| Formula | Symmetry | System | Theory | Remark | Result | experiment |
|---|---|---|---|---|---|---|
| Sr<sub>2</sub>Pd<sub>4</sub>SnSb<sub>3</sub> | P-4m2 | neutral Pd-site vacancy (V<sub>Pd</sub>) (site 1 of 3), 30-atom cell | r2SCAN meta-GGA | - | DOS near E<sub>F</sub> (about ±0.4 eV) 0.477 states/eV per atom | - |
| MgZnCd2Te4 | Cm | - | PBEsol+D3(BJ) | doubtful: it includes the strain energy of another functional's geometry | E<sub>f</sub> -0.4 eV atom⁻¹ | - |
| F-43m AlSb(110) on Pm-3m Ca3BiN(110) | - | - | r2SCAN+rVV10 | - | minimum interfacial distance 3.00 Å | - |
| LaRh<sub>5</sub> | Imma | - | r2SCAN meta-GGA | - | unscreened Drude plasma frequency ħω_p 3.19 eV; smallest principal value of unscreened ħω_p 3.14 eV; lowest plasmon energy ħω_pl 9.91 eV; −ε′/ε″ (633 nm) 0.40; solar absorptivity of the opaque material 30 %; fraction of daylight transmitted by a 10-nm-thick film 15 % | - |
| AgSeCl<sub>4</sub> | C2/c | - | r2SCAN+rVV10 shifted to the HSE06 gap | - | long-wavelength refractive index 2.95; high-frequency dielectric constant 8.73; zero-frequency electronic birefringence Δn(0) 1.145; birefringence (λ = 589 nm) 1.688; direct absorption edge (α = 1 μm⁻¹) 1.24 eV; theoretical E<sub>onset</sub> − E<sub>g</sub> 0.29 eV | - |
| crystalline Pt<sub>3</sub>Mo/Al<sub>2</sub>O<sub>3</sub> stack, with 4.5 interfacial O atoms per nm² | - | - | r2SCAN meta-GGA | a learned potential made the glass; this method failed its lab check | gate electrode EWF 5.990 eV | - |
| Rb2PtH4 | P42/mnm | - | r2SCAN meta-GGA | - | mean atomic volume 21 Å^3/atom | - |
| body-centered tetragonal Pa(110) | - | outermost layer Pa, subsurface Pa | r2SCAN meta-GGA | - | outward displacement of the outermost Pa atoms relative to the slab centre -0.05 Å | - |
| Ti<sub>5</sub>MoIr<sub>4</sub> | P4/mmm | - | r2SCAN meta-GGA | - | electronic DOS at the Fermi energy 0.85 per eV per atom | - |
| Li<sub>4</sub>Ge | I4/m | - | r2SCAN+rVV10 | - | bulk modulus K 29 GPa | - |
| MgZnO<sub>2</sub> | P4/mmm | -1% uniaxial strain along [110] | DFT (PBEsol) | - | theoretical minimum direct band gap 2.890 eV | MgZnO2 (alloy, P63mc): band gap 4.5 eV (film) |
| Y<sub>2</sub>Ag<sub>3</sub>ZnAl<sub>4</sub> | P-4m2 | - | r2SCAN meta-GGA | - | occupation n_3p per Al atom 2.6; aluminum 3p band centre (filled states only, Fermi level at zero) -2.77 eV | - |
| CsCeCdSe<sub>3</sub> | Cmcm | - | SCAN | - | E<sub>f</sub> -1.5 eV atom⁻¹ | - |
| MgHf12N6S12 | C2/m | no spin | r2SCAN meta-GGA | - | volumetric mass density 8.33 g/cm³; crystal binding energy relative to isolated atoms 6.40 eV atom⁻¹; density of states at the Fermi level 0.327 per eV per atom | - |
| MgAs4O8 | P-1 | - | r2SCAN+D3(BJ) | - | lattice parameter a 5.695 Å; lattice constant b 5.911 Å; c 6.772 Å; volumetric mass density 4.259 g/cm³; ⟨d<sub>NN</sub>⟩ 1.839 Å | - |
| Sr<sub>2</sub>FeAuP<sub>2</sub> | P-6m2 | - | r2SCAN meta-GGA | not the ground state | theoretical energy gap 0.0 eV | - |
| Na3MoN3 | Cc | - | r2SCAN meta-GGA | - | CBM effective mass 0.85 m0 | - |
| CrBO3 | R-3c | - | r2SCAN+U | - | hole effective mass in the ab plane 3.5 m0; hole effective mass along [001] 1.5 m0 | - |
| MgZn<sub>2</sub>O<sub>3</sub> | Imm2 | Zn self-interstitial (Zn<sub>i</sub>) | r2SCAN with HSE06 band edges | further charges may be stable | number of unpaired electrons per defect of charge +2 0.00; number of unpaired electrons per defect of charge +1 1 | - |
| Co<sub>5</sub>RhAl<sub>6</sub> | Cmmm | - | r2SCAN meta-GGA | - | occupation n_3d per Co atom 8.1; cobalt 3d band centre (filled states only, Fermi level at zero) -2.07 eV; occupation n_4d per Rh atom 8.5; rhodium 4d band centre (filled states only, Fermi level at zero) -3.62 eV; occupation n_3p per Al atom 2.3; aluminum 3p band centre (filled states only, Fermi level at zero) -4.48 eV | - |
| half-Heusler TiFeSb | - | double counting: fixed, bands: pbesol, kelvin: 600 | PBEsol+DMFT at 600 K with a fixed double counting, paramagnetic | - | DMFT gap in the paramagnetic phase 0.0 eV; DMFT mass enhancement 1.98; DMFT Sommerfeld coefficient C<sub>el</sub>/T per formula unit 38.6 mJ/(mol K²); maximum persistent local moment μ<sub>loc</sub> (one Cartesian component, paramagnetic DMFT) 0.97 μB; largest equal-time local moment along one axis in DMFT 1.88 μB | - |
| PdGa<sub>2</sub>O<sub>3</sub> | P2/m | - | r2SCAN meta-GGA | the magnetic order is undecided | largest site-resolved magnetic moment 0.28 μB; saturation magnetization 0.00 T; abs(P(E<sub>F</sub>)) 0.00 %; energy of the lowest non-ferromagnetic order relative to the ferromagnetic state -2 meV per magnetic atom | - |
| Nd<sub>2</sub>BiO | P4/nmm | - | r2SCAN meta-GGA | 4f moments left out | magnetic moment 0.0 μB per atom | - |
| WMo2Mn5B2 | P4/mbm | - | r2SCAN meta-GGA | - | magnetic moment 0.1 μB per atom | - |